* LiCaTaS4 in I-4: r2SCANh calculated smallest valence-to-conduction band separation at the same k-point 2.51 eV, crystallographic density D<sub>x</sub> 3.58 g/cm3, decomposition energy (negative if stable) 91 meV atom⁻¹
* LaGa<sub>2</sub>Al<sub>2</sub> in I4/mmm, wavelength: 633, thickness: 10: DFT (r2SCAN) lowest plasma energy E<sub>p</sub> over electric-field directions 4.79 eV, R at 633 nm 61 %, localized surface plasmon resonance quality factor −ε<sub>1</sub>/ε<sub>2</sub> at 633 nm 0.20, L* value 81, CIELAB red–green component 3, CIELAB b* 1
* SrNbO<sub>3</sub> in P4/mbm: DFT (r2SCAN) crystallographic density D<sub>x</sub> 5.80 g/cm3, decomposition energy (negative if stable) 0 meV atom⁻¹, cohesive energy E<sub>c</sub> 6.45 eV per atom, total DOS at the Fermi energy 0.25 per eV per atom
* CaSnSiS<sub>4</sub> in P2<sub>1</sub>: r2SCAN+rVV10 with independent particles and HSE06's gap, at long wavelengths IPA birefringence Δn(0) in the static limit 0.032, n(0) (IPA) 2.58
* NbAlC<sub>2</sub> in P3m1: PET-OMat-S (machine-learned potential) lowest zone-center optical phonon frequency (negative if imaginary) 122.0 cm-1
* alpha-Ti in P6<sub>3</sub>/mmc: WC mean atomic volume 16.7 A^3/atom; vs measured: volume 17.66 Å³/atom (diffraction)
* 3C-GaP: DFT (PBEsol) mean atomic volume 20.1 A^3/atom; vs measured: volume 20.24 Å³/atom (diffraction)
* half-Heusler LiZnP, under 3 GPa pressure: DFT (PBEsol) lattice parameter a 5.601 Å, crystallographic density D<sub>x</sub> 3.906 g/cm3, mean NN distance 2.425 Å, minimum distance from Zn to its nearest neighbors 2.425 Å, largest Zn–ligand distance in the first coordination shell 2.425 Å, volumetric change -3.825 %; vs measured: LiZnP (antifluorite type, F-43m) at ambient pressure: a = 5.78 Å
* LiYTe2 in R-3m: r2SCAN+rVV10 crystallographic density D<sub>x</sub> 5.12 g/cm3, cohesive energy E<sub>c</sub> 4.28 eV per atom
* Ir<sub>2</sub>RhPt in I4/mmm: DFT (PBE) density of states N(E) averaged over approximately E<sub>F</sub> ± 0.2 eV 1.363 states/eV per atom, Fermi velocity averaged over the Fermi surface 4.234 10⁵ m/s
* ReMn6Ir6 in I4/mmm, double counting: fixed, kelvin: 600: PBEsol+DMFT at 600 K with a fixed double counting, paramagnetic DMFT gap in the paramagnetic phase 0.0 eV, DMFT long-time local moment along one axis in the paramagnetic state, maximum over sites 3.4 μB, maximum instantaneous local moment along a single axis (DMFT) 3.61 μB
* SiBr2Cl4 in P1, gap: HSE06, wavelength: 360, thickness: 500: an independent-particle absorption spectrum (r2SCAN+rVV10, shifted to HSE06's gap) calculated absorption onset relative to the band gap 0.01 eV, α at λ = 360 nm 0.14 per μm, theoretical maximum solar cell efficiency for a film 500 nm thick 16.6 %